According to DFT-r2SCAN, tetragonal Ru<sub>10</sub>MnNb<sub>5</sub>B<sub>4</sub> [P4/m, no. 83] has a main component V<sub>zz</sub> of the EFG tensor at Mn of -0.63 ×10²¹ V/m², a quadrupole asymmetry parameter for manganese of 0.00, a magnitude of C<sub>Q</sub>(Mn) of 5.06 MHz, a Mn NQR frequency ν<sub>NQR</sub> (highest line) of 1.52 MHz, a main component V<sub>zz</sub> of the EFG tensor at B of 0.19 ×10²¹ V/m² and a quadrupole asymmetry parameter for boron of 0.77.
According to r²SCAN+rVV10, an Al(111) [Fm-3m]/MoS<sub>2</sub>(0001) [P6<sub>3</sub>/mmc] junction has a closest atomic contact across the interface of 2.80 Å and an interface dipole potential of -0.67 eV.
According to DFT-r2SCAN, rhombohedral Al<sub>3</sub>Co<sub>8</sub>Fe<sub>4</sub>Si [R-3m, no. 166] has a bulk resistivity times mean free path along the axis where the product is largest of 16.4 ×10⁻¹⁶ Ω m² and a spin polarization P of the electric current of 100 %.
At the DFT-r2SCAN level, tetragonal Au<sub>2</sub>AgPS<sub>4</sub> [I-42m, no. 121] (remark: without LO-TO splitting) shows a maximum zone-center phonon frequency (no LO-TO splitting) of 453 1/cm.
According to rVV10, triclinic C<sub>4</sub>H<sub>5</sub>F<sub>3</sub>O<sub>3</sub> [P-1, no. 2] (1.5 GPa) has a mean atomic volume of 8.8 Å³ per atom. Experiment gives C4H5F3O3 (P-1) at ambient pressure a volume of 9.98 Å³/atom (100 K, diffraction).
According to r²SCAN with HSE06 band edges, Si<sub>Ga</sub> in orthorhombic GaMgF<sub>5</sub> [C222<sub>1</sub>, no. 20] (remark: further charges may be stable) has an unpaired electron count at charge +1 of 0.00 and an unpaired electron count at charge 0 of 1.
At the r²SCAN with HSE06 band edges level, Mg<sub>Cu</sub> in orthorhombic ZrCuNaS<sub>3</sub> [Cmcm, no. 63] (growth conditions most conducive to defect formation) (remark: further charges may be stable) shows a defect formation energy at the valence band maximum (q = +1) of 0.16 eV and a defect formation energy at the valence band maximum (q = 0) of 1.47 eV.
According to DFT-PBEsol, monoclinic GaCo<sub>2</sub>Y<sub>2</sub> [C2/c, no. 15] has a mean atomic volume of 17.6 Å³ per atom.
At the DFT-HSE06 level, tetragonal EuCaLi<sub>2</sub>F<sub>8</sub> [I-4, no. 82] shows a theoretical smallest direct gap of 0.52 eV.
At the revTPSS level, tetragonal Pt<sub>2</sub>YLaB<sub>2</sub>N<sub>2</sub> [P4mm, no. 99] shows a mean atomic volume of 13.7 Å³ per atom.
According to DFT-HSE06, rhombohedral Mg<sub>6</sub>SeTe<sub>5</sub> [R3, no. 146] (ε<sub>biax</sub> = +2% in the (10-10) plane) has a theoretical smallest valence-to-conduction band gap at the same k-point of 2.924 eV, a ΔE vs. the undeformed cell of 4.844 meV atom⁻¹ and an average of the two in-plane principal stresses (tension taken as positive) of 1.211 GPa.
At the DFT-HSE06 level, Ag<sub>i</sub> in amorphous Si<sub>2</sub>N<sub>2</sub>O (avg. over sites) (remark: this method missed its lab check in oxides; a learned potential made the glass) shows a vertical defect level above E<sub>v</sub>, charge state 0 to +1 of 1.37 eV, an E<sub>CBM</sub> − ε<sub>vert</sub>(0→+1) of 3.31 eV, a vertical defect level above E<sub>v</sub>, charge state 0 to -1 of 4.19 eV, an E<sub>CBM</sub> − ε<sub>vert</sub>(0→-1) of 0.49 eV, a vertical defect level above E<sub>v</sub>, charge state -1 to 0 of 1.32 eV and an E<sub>CBM</sub> − ε<sub>vert</sub>(-1→0) of 3.38 eV.